Computed values

barium lead telluride (BaPbTe2) (space group R3m) by PET-MAD-S 1.6 (machine-learned potential) (remark: without LO-TO splitting) => maximum zone-center phonon frequency (no LO-TO splitting) 108 cm⁻¹
As1 Ga1 In3 P3 (space group Cm), +2.4% biaxial strain in the (001) plane, other dimensions held by r2SCAN meta-GGA (remark: without LO-TO splitting) => maximum zone-center phonon frequency (no LO-TO splitting) 323 cm⁻¹
scandium nickel aluminum silicide (Sc2NiAl4Si2) (space group I4/mmm) by GGA-PBEsol (remark: without LO-TO splitting) => maximum zone-center phonon frequency (no LO-TO splitting) 403 cm⁻¹
intermetallic Pd8Ga2Bi (space group C2/m) by SevenNet-0 (machine-learned potential) (remark: without LO-TO splitting) => maximum zone-center phonon frequency (no LO-TO splitting) 205 cm⁻¹
intermetallic Zr6PtAl2 (space group P-62m) by HSE06 hybrid DFT (remark: without LO-TO splitting) => maximum zone-center phonon frequency (no LO-TO splitting) 311 cm⁻¹
ZnNi2TeO6 (space group Pnnm) by r2SCAN+U (remark: has imaginary modes; without LO-TO splitting) => maximum zone-center phonon frequency (no LO-TO splitting) 843 cm⁻¹
tantalum nickel silicide (TaNiSi) (space group F-43m), at 10 GPa by GGA-PBEsol (remark: without LO-TO splitting) => maximum zone-center phonon frequency (no LO-TO splitting) 337 cm⁻¹
MnC4H4O4·4H2O (space group P-1) by r2SCAN+U+rVV10 (remark: without LO-TO splitting) => maximum zone-center phonon frequency (no LO-TO splitting) 3478 cm⁻¹
YbCoIn2 (space group Cmcm) by MACE-MPA-0 (machine-learned potential) (remark: without LO-TO splitting) => maximum zone-center phonon frequency (no LO-TO splitting) 164 cm⁻¹
ZrIn2Si (space group I4/mmm) by PET-OMat-S (machine-learned potential) (remark: without LO-TO splitting) => maximum zone-center phonon frequency (no LO-TO splitting) 188 cm⁻¹
calcium copper zirconium sulfide (Ca2Cu2ZrS5) (space group C2/m) by r2SCAN meta-GGA (remark: without LO-TO splitting) => maximum zone-center phonon frequency (no LO-TO splitting) 332 cm⁻¹
intermetallic YMn2Sn2 (space group I4/mmm), on the lattice of YMn2Ge2 by PET-OMat-S (machine-learned potential) (remark: without LO-TO splitting) => maximum zone-center phonon frequency (no LO-TO splitting) 332 cm⁻¹
Sr2ZnO3 (space group Immm) by DFT-LDA (remark: without LO-TO splitting) => maximum zone-center phonon frequency (no LO-TO splitting) 566 cm⁻¹
magnesium beryllium zinc telluride (MgBeZn2Te4) (space group R3m), -2.4% biaxial strain in the (10-10) plane, other dimensions held by r2SCAN meta-GGA (remark: without LO-TO splitting) => maximum zone-center phonon frequency (no LO-TO splitting) 490 cm⁻¹
strontium scandium oxide (Sr2Sc2O5) (space group C2/m) by GGA-PBEsol (remark: without LO-TO splitting) => maximum zone-center phonon frequency (no LO-TO splitting) 600 cm⁻¹
Cs1 H3 Li2 O3 (space group P21/m) by r2SCAN meta-GGA (remark: without LO-TO splitting) => maximum zone-center phonon frequency (no LO-TO splitting) 3821 cm⁻¹
Ag1 In1 S4 Si1 (space group I-4) by r2SCAN meta-GGA (remark: without LO-TO splitting) => maximum zone-center phonon frequency (no LO-TO splitting) 525 cm⁻¹
RhPt2Pd (space group P4/mmm) by HSE06 hybrid DFT (remark: without LO-TO splitting) => maximum zone-center phonon frequency (no LO-TO splitting) 224 cm⁻¹
Cd2 Mg4 O1 S1 Te4 (space group C2) by r2SCAN meta-GGA (remark: without LO-TO splitting) => maximum zone-center phonon frequency (no LO-TO splitting) 486 cm⁻¹
LaCdPS (space group R-3m) by GGA-PBEsol (remark: without LO-TO splitting) => maximum zone-center phonon frequency (no LO-TO splitting) 281 cm⁻¹
yttrium zirconium phosphide (Y2ZrP3) (space group I4/mmm), +0.5% biaxial strain in the (001) plane by r2SCAN meta-GGA (remark: without LO-TO splitting) => maximum zone-center phonon frequency (no LO-TO splitting) 336 cm⁻¹
intermetallic VW2 (space group I4/mmm), +3% shear strain between [001] and [110] by HSE06 hybrid DFT (remark: without LO-TO splitting) => maximum zone-center phonon frequency (no LO-TO splitting) 328 cm⁻¹
magnesium aluminum oxide (Mg3Al2O6) (space group R3m) by MACE-MPA-0 (machine-learned potential) (remark: without LO-TO splitting) => maximum zone-center phonon frequency (no LO-TO splitting) 645 cm⁻¹
2H-SiC (space group P63mc), +2.25% shear strain between [11-20] and [1-100] by r2SCAN meta-GGA (remark: without LO-TO splitting) => maximum zone-center phonon frequency (no LO-TO splitting) 847 cm⁻¹ [lab value: unstrained SiC (3-layer polytype, F-43m): highest zone-centre phonon = 795 cm⁻¹ (Raman)]